DFT results

With r2SCAN, we obtain for Ni3S2 (space group Im-3m) (no spin) a volume of 13.1 Å³/atom. In experiments on Ni3S2 (R32), the volume is 13.50 Å³/atom (diffraction). Calculations on CeZr2O6 (space group Immm) with r2SCAN+rVV10 yield a volume of 11.7 Å³/atom. Calculations on WMoGeSi3 (space group P4mm) with PET-OMat-S (machine-learned potential) yield a volume of 14.0 Å³/atom. Calculations on Ni2MnSi (space group Fm-3m) with r2SCAN yield a volume of 11.3 Å³/atom.